With r2SCAN+rVV10, we obtain for FrMg4P3 in P4/mmm, no. 123 a computed smallest valence-to-conduction band separation at the same k-point of 1.75 eV, a computed band gap with SOC of 1.64 eV and a computed direct gap E_g,dir with spin-orbit coupling included of 1.73 eV.
With HSE06, we obtain for CaHfF6 in Cmme, no. 67 a computed smallest valence-to-conduction band separation at the same k-point of 9.53 eV, a computed band gap with SOC of 9.51 eV and a computed direct gap E_g,dir with spin-orbit coupling included of 9.51 eV.
Calculations on In5SnSb3Te in C2221, no. 20 with HSE06 yield a computed smallest valence-to-conduction band separation at the same k-point of 0.36 eV.
With HSE06, we obtain for Bi2FeGaO6 in P1, no. 1 a computed smallest valence-to-conduction band separation at the same k-point of 3.26 eV and a computed band gap with SOC of 3.01 eV.
With HSE06, we obtain for K2MnBr6 in P21/c, no. 14 a computed smallest valence-to-conduction band separation at the same k-point of 0.90 eV.
Calculations on Tl2Sb2O(PO4)2 in P21212, no. 18 with r2SCAN yield a computed smallest valence-to-conduction band separation at the same k-point of 3.20 eV.
With HSE06, we obtain for RbUOCl4 in C2/m a computed smallest valence-to-conduction band separation at the same k-point of 3.82 eV.
Calculations on Li2RuTeO6 in Pnn2, no. 34 with HSE06 yield a computed smallest valence-to-conduction band separation at the same k-point of 1.77 eV.
With HSE06, we obtain for CoScO3 in R3c a computed smallest valence-to-conduction band separation at the same k-point of 3.50 eV.
Calculations on C6N4S2Cl2 in P21/c, no. 14 with HSE06 yield a computed smallest valence-to-conduction band separation at the same k-point of 1.79 eV and a computed band gap with SOC of 1.66 eV.
Calculations on Cu3PaSe4 in P-43m, no. 215 with HSE06 yield a computed smallest valence-to-conduction band separation at the same k-point of 1.40 eV, a computed band gap with SOC of 1.34 eV, a volumetric mass density of 5.73 g/cm^3 and a decomposition energy ΔE_d (compound minus competing phases) of 185 meV/atom.
With HSE06, we obtain for AgCuAl2S4 in I-42m a computed smallest valence-to-conduction band separation at the same k-point of 2.58 eV and a computed band gap with SOC of 2.56 eV.
Calculations on CsNp(AsO4)2 in P-3, no. 147 with HSE06 yield a computed smallest valence-to-conduction band separation at the same k-point of 3.24 eV.
With HSE06, we obtain for YCuMgTe3 in P21/m a computed smallest valence-to-conduction band separation at the same k-point of 1.12 eV, a computed band gap with SOC of 0.88 eV and a computed direct gap E_g,dir with spin-orbit coupling included of 1.04 eV.
With HSE06, we obtain for Li3UNp2S6 in C2/m, no. 12 a computed smallest valence-to-conduction band separation at the same k-point of 0.77 eV.
As measured, MoO3 (Pnma) has a band gap of 2.9 eV (crystalline). As measured, MoO3 (orthorhombic alpha-MoO3, Pnma) has a smallest direct gap of 3.2 eV (nanostructure, diffuse reflectance spectroscopy). With HSE06, we obtain for MoO3 in Pc, no. 7 a computed smallest valence-to-conduction band separation at the same k-point of 2.28 eV and a computed band gap with SOC of 2.28 eV.
With HSE06, we obtain for Y2ZrO5 in C2/c a computed smallest valence-to-conduction band separation at the same k-point of 4.87 eV.
Calculations on AgCu2PO4 in P-42c, no. 112 with r2SCAN+rVV10 yield a computed smallest valence-to-conduction band separation at the same k-point of 0.16 eV.
Calculations on TiPdGe in F-43m with HSE06 yield a computed smallest valence-to-conduction band separation at the same k-point of 2.04 eV, a volumetric mass density of 7.34 g/cm^3 and a decomposition energy ΔE_d (compound minus competing phases) of 82 meV/atom.
With HSE06, we obtain for C8H6F3NO in P-1, no. 2 a computed smallest valence-to-conduction band separation at the same k-point of 4.46 eV and a computed band gap with SOC of 4.46 eV.
Calculations on CuNiPdO4 in Imma, no. 74 with r2SCAN+U yield a computed smallest valence-to-conduction band separation at the same k-point of 0.18 eV.
Calculations on Fr2SeBr6 in Fm-3m, no. 225 with HSE06 yield a computed smallest valence-to-conduction band separation at the same k-point of 2.81 eV, a computed band gap with SOC of 2.49 eV and a computed direct gap E_g,dir with spin-orbit coupling included of 2.69 eV.
With HSE06, we obtain for C18H16N2O2 in P-1, no. 2 a computed smallest valence-to-conduction band separation at the same k-point of 3.01 eV and a computed band gap with SOC of 2.98 eV.
With HSE06, we obtain for K3TiOF5 in Cm a computed smallest valence-to-conduction band separation at the same k-point of 6.26 eV and a computed band gap with SOC of 6.25 eV.